crystal, space group, system, expt., theory, remark, result
InGaZnO4, P2/m, "pair made of an O monovacancy and a N atom occupying an O lattice site, ordered alloy structure", -, HSE06 hybrid DFT, -, binding energy (positive if they attract) (N_O(0) + v_O(+2) → N_O–v_O(+2)) -0.05 eV; binding energy (positive if they attract) (N_O(-1) + v_O(+2) → N_O–v_O(+1)) 1.04 eV; binding energy (positive if they attract) (N_O(-1) + v_O(0) → N_O–v_O(-1)) 0.37 eV
Sc4AsS3, I4/mmm, -, -, r2SCAN+rVV10, 100% if the elements aren't told apart, share of the equilibrium shape on its main form of face 66 %
PtCo3Ni, Cm, -, -, DFT (PBEsol), -, bulk modulus 244 GPa
CaMnO3, Imma, -, -, r2SCAN+U, -, hole mass (along a) 1.1 m_e; hole mass (along c) 1.3 m_e
Sc2InAlN4, R3m, -, -, DFT (PBEsol), -, hole mass (harmonic mean over directions) 0.609 m_e; shear modulus (Hill average) 135.1 GPa; Young's modulus (Hill average) 334.4 GPa; elastic constant C11 411.0 GPa; elastic constant C12 127.8 GPa
HgZn3S2Se2, Pm, +2% axial strain in the [100] direction, -, HSE06 hybrid DFT, -, calculated band gap 1.73 eV
HfVSn2S8, P3m1, +1% biaxial strain in the (0001) plane, -, HSE06+D3(BJ), -, net moment 0.08 μB/atom
BaSr2CdSb2O, I4mm, -, -, r2SCAN meta-GGA, -, volume 30.7 Å³/atom
RbCmTe4, P4/nbm, -, -, r2SCAN+rVV10, -, energy above hull 0.0 meV/atom; cohesive energy 3.57 eV/atom; density 6.54 g/cm³; net moment 0.00 μB per formula unit; formation energy with spin-orbit coupling -1.052 eV/atom
CuGeO3, P-1, -, "CuGeO3 (dehydrated dioptase type, R-3): band gap = 3.47 eV (powder, 300 K, UV-VIS reflectance)", r2SCAN+U, -, calculated least direct gap 2.35 eV
RuRh6Zn, P4/mmm, -, -, r2SCAN meta-GGA, -, mean Bader basin volume (Ru) 13.2 Å³; mean Bader basin volume (Rh) 14.3 Å³; mean Bader basin volume (Zn) 10.5 Å³
Sr2LaZn3, Cmmm, -, -, r2SCAN meta-GGA, -, resistivity times mean free path along worst axis 38.3 ×10⁻¹⁶ Ω m²
MgMoO4·H2O, P-1, -, -, r2SCAN meta-GGA, -, rms displacement along one axis at 298 K (Mg) 0.088 Å; rms displacement along one axis at 298 K (Mo) 0.080 Å; rms displacement along one axis at 298 K (O) 0.117 Å; rms displacement along one axis at 298 K (H) 0.201 Å
D019 Fe3Sn, P63/mmc, -, -, DFT (PBEsol), -, "plasma energy (carriers by spin, majority) 3.4 eV; states at Fermi level (carriers by spin, majority) 0.36 per eV per atom; electron phonon coupling lambda (carriers by spin, majority) 0.24; transport electron phonon coupling (carriers by spin, majority) 0.29; plasma energy (carriers by spin, minority) 2.1 eV; states at Fermi level (carriers by spin, minority) 0.33 per eV per atom"
Hf2Rh3Al, P-3m1, -, -, r2SCAN meta-GGA, -, mean interband ε2 from 800 to 2500 nm 37
MoWCoNi2Si4, C2, at 12 GPa, -, BEEF-vdW, -, volume 13.4 Å³/atom
YSc2ZrTiN5, R3m, (10-17)-oriented surface, -, r2SCAN meta-GGA, -, surface energy 1.65 J/m2
BiRu2O6, P-31m, (0001)-oriented surface, -, r2SCAN+rVV10, may be polar, surface energy 1.02 J/m2
TaWO4, Cmmm, "(0 1 0)-oriented surface, outermost layer O, subsurface TaWO2, from the bulk band edges", -, r2SCAN+U, -, surface ionization energy 4.87 eV
Y3MgAgAu2Ga2, Amm2, "(0 1 0)-oriented surface, outermost layer YMgAg, subsurface Ga", -, r2SCAN meta-GGA, -, work function 3.58 eV
a-SiO2/a-HfO2 interface with P–Sn oxide interlayer (cation ratio 50:50), -, -, -, r2SCAN meta-GGA, a learned potential made the glass, threshold shift -0.353 V; added thickness 3.38 Å; energy per cation from its crystalline oxide -0.010 eV
ZrMoO4, C2/m, -, -, r2SCAN+U, -, highest phonon frequency 782 cm-1; mean phonon frequency 362 cm-1; Debye temperature of the mean phonon frequency 694 K; widest phonon gap 31 cm-1; zero point energy 67.3 meV/atom; isochoric specific heat at 298 K 0.455 J/(g K)
Ag2InTe3, Cc, -, -, r2SCAN+rVV10, -, states at the Fermi level 0.47 per eV per atom
AlCu3, P4/mmm, -, "AlCu3 (phase not stated): formation enthalpy = -16.8 kcal/mol, or -0.182 eV/atom (298 K)", DFT-LDA, -, energy of formation -0.20 eV/atom